Experimental results

Q: What cell volume has been measured for ScN (rock-salt, Fm-3m, 8 atoms per cell, relaxed)?
A: 91.19 Å³.

Task: give the experimental result for C2HO2Cl3 (P21/c, Z = 4, 105 K, diffraction).
Answer: cell volume 575.4 Å³

Task: give the experimental result for C8H8O3 (Cc, Z = 4, 298 K, diffraction).
Answer: cell volume 754.5 Å³

Task: give the experimental result for C6H4O5PW (P-1, 34 atoms per cell, 103 K, diffraction).
Answer: cell volume 474.4 Å³

Q: What cell volume has been measured for KMn(BeF3)3 (benitoite type, P-6c2, 28 atoms per cell, X-ray powder diffraction)?
A: 375.1 Å³.

Q: What cell volume has been measured for UCoGe (Pnma, Z = 4, polycrystal, X-ray diffraction)?
A: 208.3 Å³.

Task: give the experimental result for SiB3 (Imma, 64 atoms per cell, 295 K, powder X-ray diffraction).
Answer: cell volume 655 Å³

Task: give the experimental result for La3AgSnSe7 (P63, 24 atoms per cell, single crystal, single-crystal X-ray diffraction).
Answer: cell volume 631.4 Å³

Q: What cell volume has been measured for AgF (rocksalt, Fm-3m, 8 atoms per cell, 298 K)?
A: 119.1 Å³.

Task: give the experimental result for In3Pd5 (Pbam, Z = 2, diffraction).
Answer: cell volume 261.6 Å³

Q: What cell volume has been measured for Sm3Cu4Sn4 (Immm, 22 atoms per cell, powder diffraction)?
A: 467.9 Å³.

Task: give the experimental result for Pd3Bi2S2 (cubic, chiral, I213, Z = 4, 300 K, powder XRD).
Answer: cell volume 573.9 Å³